Crystal & Symmetry & System & Theory & Remark & Result & measured \\
\hline
monoclinic Y2W2C3 (yttrium tungsten carbide) & C2/m & - & r2SCAN meta-GGA & - & elastic constant C44 111 GPa; elastic constant C55 134 GPa; elastic constant C66 122 GPa; elastic constant C15 30.3 GPa; elastic constant C25 3.6 GPa; elastic constant C35 67.2 GPa & - \\
hexagonal La-Pt-Al compound LaPt2Al3 & P6/mmm & - & r2SCAN meta-GGA & - & Fermi-level DOS including spin-orbit effects 0.51 per eV per atom; cohesive energy with SOC 5.18 eV atom⁻¹ & - \\
hexagonal Sc-Pt-Zn compound ScPtZn4 & P6/mmm & - & r2SCAN meta-GGA & metallic, and in good metals electrons carry most of the heat & K/μ 2.31; P-wave velocity VP 4.53 km/s; shear sound velocity 2.37 km/s; mean acoustic wave velocity 2.66 km/s; Debye characteristic temperature 319 K; minimum lattice thermal conductivity 0.84 W/m-K & - \\
RhSb3 & Im-3 & - & r2SCANh & - & B0 101 GPa & bulk modulus = 95 GPa (skutterudite, powder, 298 K, Birch fit below 10 GPa, B0' fixed at 6, high-pressure XRD) \\
rhombohedral ZnInPSe & R3m & - & r2SCAN+rVV10 & - & aa component of the lattice thermal conductivity tensor at room temperature (BTE with r2SCAN force constants) 16.43 W/m-K; κL along b at room temperature (r2SCAN, phonon BTE) 16.43 W/m-K; κL along c at room temperature (r2SCAN-BTE) 14.31 W/m-K; phonon mean free path at 50% cumulative lattice thermal conductivity at room temperature (BTE, r2SCAN) 104.9 nm; r2SCAN-BTE orientationally averaged lattice thermal conductivity at room temperature in the isotopically pure limit 16.38 W/m-K; four-phonon (4ph) share of scattering among the phonons responsible for heat transport at room temperature from the Peierls–Boltzmann equation in r2SCAN 18.2 % & - \\
Ba2CaRuO6 & Fm-3m & (111) surface, ending in Ca over Ba & r2SCAN meta-GGA & - & WF 1.3 eV & - \\
rock-salt CaO & - & (110) in-plane biaxial strain of +2% & PBEsol0 & - & cell volume per atom 14 Å³/atom & unstrained CaO (Fm-3m): volume = 13.91 Å³/atom (diffraction) \\
Pd2CuSi4 & R-3m & - & r2SCAN meta-GGA & - & cell volume per atom 15 Å³/atom & - \\
monoclinic C2H4AgN5O5 & Cc & - & r2SCAN+rVV10 & - & mean Bader basin volume V_Bader of Ag 19.5 Å³; mean Bader basin volume V_Bader of C 4.0 Å³; mean Bader basin volume V_Bader of O 14.6 Å³; mean Bader basin volume V_Bader of N 10.4 Å³; mean Bader basin volume V_Bader of H 2.7 Å³ & - \\
Sc6AlTe2 & P-62m & - & r2SCAN meta-GGA & - & mean Bader basin volume V_Bader of Sc 15.1 Å³; mean Bader basin volume V_Bader of Al 38.3 Å³; mean Bader basin volume V_Bader of Te 38.5 Å³ & - \\
monoclinic InAlBP3 & Cm & +1.2% uniaxial strain parallel to [010] & r2SCAN meta-GGA & - & cell volume per atom 19 Å³/atom & - \\
hexagonal La-Pt-In compound LaPt2In & P63/mmc & - & r2SCAN meta-GGA & - & Fermi-level DOS including spin-orbit effects 0.49 per eV per atom & - \\
tetragonal GdYCr2O8 (gadolinium yttrium chromium oxide) & I-4m2 & - & r2SCAN+U & - & net spin moment 0.8 μB per atom & - \\
tetragonal Sc-Mg-Pd-Ag compound Sc5Mg2Pd2Ag & P4/mbm & - & r2SCAN meta-GGA & - & resistivity–mean free path product along the worst axis 27.8 ×10⁻¹⁶ Ω m² & - \\
trigonal YAlTeO6 & P-31c & tellurium vacancy & r2SCAN with HSE06 band edges & - & zero-phonon line (ZPL) for hole capture at q = -2 3.03 eV; reorganization energy for hole capture by the q = -2 defect 1.01 eV; Eem (radiative h⁺ capture, initial charge -2) 2.02 eV; FWHM at room temperature of the luminescence from hole capture by a centre of charge -2 0.61 eV & - \\
monoclinic Ba3Mg2Sb4 (barium magnesium antimonide) & C2/m & hole carriers & HSE06 with spin–orbit coupling & - & S at carrier concentration 1e+18 cm⁻³ and T = 300 K -16 μV K⁻¹; S at carrier concentration 1e+19 cm⁻³ and T = 300 K 3 μV K⁻¹; S at carrier concentration 1e+20 cm⁻³ and T = 300 K 74 μV K⁻¹ & - \\
trigonal KNaPaBr6 (potassium sodium protactinium bromide) & P-31c & - & r2SCAN+rVV10 & - & VB1–VB2 splitting in the spin channel of the VBM 0.00 eV; absolute energy difference between the majority- and minority-spin VBMs 2.43 eV & - \\
YBe2B4O8(BO3) & Pna21 & - & r2SCAN meta-GGA & - & energy above the ground-state hull 0.0 meV/atom; cohesive energy 6.78 eV atom⁻¹; ρ 3.03 g/cc & - \\
Fe (110) [Im-3m] deposited on K2Te (110) [Fm-3m] & - & - & r2SCAN+rVV10 & - & d_min (film–substrate) 2.74 Å; interfacial dipole shift 2.77 eV & - \\
tetragonal RhZnGe (rhodium zinc germanide) & I4/mmm & - & r2SCAN meta-GGA & - & mean Bader basin volume V_Bader of Rh 16.7 Å³; mean Bader basin volume V_Bader of Zn 12.6 Å³; mean Bader basin volume V_Bader of Ge 15.4 Å³ & - \\
Zn3SSe2 & P3m1 & - & r2SCAN meta-GGA & - & electron band mass 0.15 m0 & - \\
non-crystalline 82SiO2-6P2O5-8.7MgO-3.3K2O (mol%) & - & - & r2SCAN+rVV10 & a learned potential made the glass; this method failed its lab check; its conductivities tend to be low & Allen-Feldman thermal conductivity at 100 K 0.417 W/m-K; Allen-Feldman thermal conductivity at 150 K 0.574 W/m-K; Allen-Feldman thermal conductivity at 200 K 0.684 W/m-K; Allen-Feldman thermal conductivity at 250 K 0.764 W/m-K; Allen-Feldman thermal conductivity at 400 K 0.908 W/m-K; Allen-Feldman thermal conductivity at 500 K 0.960 W/m-K & - \\
rhombohedral Rb5Pa3Te8 (rubidium protactinium telluride) & R-3m & - & r2SCAN+rVV10 & - & cell volume per atom 40 Å³/atom & - \\
monoclinic CaOF & C2/m & - & r2SCAN meta-GGA & - & B0 94 GPa & - \\